According to lab measurements, SnH5C2PO3 (Cc, 48 atoms per cell, 293 K, diffraction) has a volume of the unit cell of 555.3 Å³.

According to lab measurements, Gd5Ga3 (P4/ncc, 32 atoms per cell, diffraction) has a volume of the unit cell of 846.8 Å³.